According to HSE, BeCdGe2As4 (I-4) has a formation energy of -0.17 eV per atom.
At the r²SCAN level, Ni2Pd13 intermetallic (P-1) shows a formation energy of 0.00 eV per atom.
At the AM05 level, Rb2ScInI4Br2 (P-1) (remark: doubtful: it includes the strain energy of another functional's geometry) shows a formation energy of -1.36 eV per atom.
According to LDA, SrRu2P2 (I4/mmm) has a formation energy of -0.98 eV per atom.
At the GGA-PBEsol level, HfRuRhGa intermetallic (F-43m) shows a formation energy of -0.83 eV per atom.
According to r²SCAN, Ta4FeSi (P4/mcc) has a formation energy of -0.31 eV per atom.
According to r²SCAN, CuRuF7 (copper ruthenium fluoride) (Imma) has a formation energy of -1.92 eV per atom.
At the r²SCAN level, Sr2PtAmO6 (P21/c) shows a formation energy of -2.41 eV per atom.
At the MACE-MPA-0 (machine-learned potential) level, VFeGaC (vanadium iron gallium carbide) (P6_3mc) shows a formation energy of -0.20 eV per atom.
According to r²SCAN, BaPt5Sn2 intermetallic (Immm) has a formation energy of -0.54 eV per atom.
At the r²SCAN level, Mg8Pd9Sn8 intermetallic (F-43m) shows a formation energy of -0.58 eV per atom.
According to r²SCAN, Ca5P4 (calcium phosphide) (Cmce) has a formation energy of -1.33 eV per atom.
According to r²SCAN, FeRh6Pt (P-6m2) has a formation energy of -0.04 eV per atom.
According to r2SCAN+U+rVV10, RbYVBr6 (rubidium yttrium vanadium bromide) (P-31c) has a formation energy of -1.79 eV per atom.
According to PET-OMAD-S (machine-learned potential), Cd2HgC3N6 (C2/m) has a formation energy of 0.17 eV per atom.
As measured, ZnTe (F-43m) has a formation enthalpy of -119.2 kJ/mol (zincblende, 298 K). At the PBE0 level, ZnTe (zinc telluride) (F-43m) shows a formation energy of -0.63 eV per atom.
According to RPA@r2SCAN, CaYPTe (R3m) (remark: doubtful: it includes the strain energy of another functional's geometry) has a formation energy of -1.75 eV per atom.
In the lab, CuFeO2 (R-3m) shows a formation enthalpy of -127.3 kcal/mol (single crystal, 298 K). According to r2SCAN+U, delafossite CuFeO2 has a formation energy of -1.27 eV per atom.
At the r²SCAN level, Y3Ni2Ag intermetallic (P4/mmm) shows a formation energy of -0.31 eV per atom.
At the r²SCAN level, Cu2NiSe3 (copper nickel selenide) (Cc) shows a formation energy of -0.22 eV per atom.
According to MS2, HfPdNiZn intermetallic (F-43m) (remark: doubtful: it includes the strain energy of another functional's geometry) has a formation energy of -0.49 eV per atom.
According to r²SCAN, Mg2HgZnS4 (I-42m) has a formation energy of -1.12 eV per atom.
According to r2SCAN+U, Mn2NbV3(PO4)6 (P1) has a formation energy of -2.57 eV per atom.
According to r2SCAN+rVV10, C16H16N2 (P2_1/c) has a formation energy of 0.01 eV per atom.
At the r2SCAN+rVV10 level, KNaAg2I4 (potassium sodium silver iodide) (I222) shows a formation energy of -0.86 eV per atom.
At the GGA-PBEsol level, HfZrTeSe (Pm) (1 + 1 superlattice) shows a formation energy of -1.00 eV per atom.
At the HSE level, Ga2B6N5P3 (P3m1) (remark: doubtful: it includes the strain energy of another functional's geometry) shows a formation energy of -0.33 eV per atom.
According to GGA-PBEsol, PdAgB2F8 (P-3m1) has a formation energy of -2.06 eV per atom.
When CdSb (Pbca) is measured, the formation enthalpy is -0.07 eV/atom (298 K, thermochemical tables). According to MACE-MPA-0 (a learned potential that was trained on PBE), at its own relaxed structure and not DFT's, CdSb (cadmium antimonide) (Pbca) has a formation energy of -0.05 eV per atom.
At the BEEF-vdW level, Y6AlSn (P4/mmm) shows a formation energy of -0.30 eV per atom.
At the r2SCAN+rVV10 level, Dy3Hg4Cd (P4/mmm) shows a formation energy of -0.50 eV per atom.
As measured, Th3N4 (R-3m) has a formation enthalpy of -310 kcal/mol (298 K). At the HSE06, corrected for spin-orbit coupling level, Th3N4 (thorium nitride) (R-3m) shows a formation energy of -1.70 eV per atom.